Values from experiment

When RbLi7Ge8 (P63mc, 64 atoms per cell, diffraction) is measured, the volume of the conventional unit cell is 1379 Å³, or 21.55 Å³ per atom.
Researchers measured Ni (face-centered cubic, Fm-3m, 4 atoms per cell, 300 K) and found that its volume of the conventional unit cell is 43.76 Å³, or 10.94 Å³ per atom.
Researchers measured DyAl2 (Cu2Mg type, Fd-3m, Z = 8) and found that its volume of the conventional unit cell is 481.9 Å³, or 20.08 Å³ per atom.
When Ag3BO3 (R32, hexagonal axes, 21 atoms per cell, diffraction) is measured, the volume of the conventional unit cell is 285.4 Å³, or 13.59 Å³ per atom.
When CeAs2Pd3 (C2/m, 36 atoms per cell, diffraction) is measured, the volume of the conventional unit cell is 653.1 Å³, or 18.14 Å³ per atom.
When NaClO3 (P213, 20 atoms per cell, diffraction) is measured, the volume of the conventional unit cell is 284.9 Å³, or 14.24 Å³ per atom.
When Th (α, cF4, Fm-3m, 4 atoms per cell, 298 K) is measured, the volume of the conventional unit cell is 131.5 Å³, or 32.87 Å³ per atom.
Researchers measured ThNF (R-3m, hexagonal axes, Z = 6) and found that its volume of the conventional unit cell is 281.6 Å³, or 15.64 Å³ per atom.
Researchers measured KPO2F2 (Pnma, 24 atoms per cell, X-ray diffraction) and found that its volume of the conventional unit cell is 380.8 Å³, or 15.87 Å³ per atom.
When Hf2Au (I4/mmm, Z = 2, X-ray powder diffraction) is measured, the volume of the conventional unit cell is 121.1 Å³, or 20.19 Å³ per atom.
When Si2CN4 (Aea2, Z = 4, powder, diffraction) is measured, the volume of the conventional unit cell is 355.3 Å³, or 12.69 Å³ per atom.
When Eu(AlSi)2 (P-3m1, 5 atoms per cell, single crystal, 298 K, single-crystal X-ray diffraction) is measured, the volume of the conventional unit cell is 109.6 Å³, or 21.92 Å³ per atom.